Computed values

In experiments on unstrained Mg14Si5O24 (Pbam), the volume is 9.72 Å³/atom (diffraction). At the rigid-ion Morse (force field) level, Anh-B (Mg$_{14}$Si$_{5}$O$_{24}$) (-1% isotropic strain within the (001) plane) shows a volume per atom of 9.9 Å³ per atom.
Experimentally, GeS2 (Fdd2) has a volume of 24.82 Å³/atom (diffraction). At the r2SCAN+rVV10 level, orthorhombic germanium(IV) sulfide shows a volume per atom of 25.3 Å³ per atom.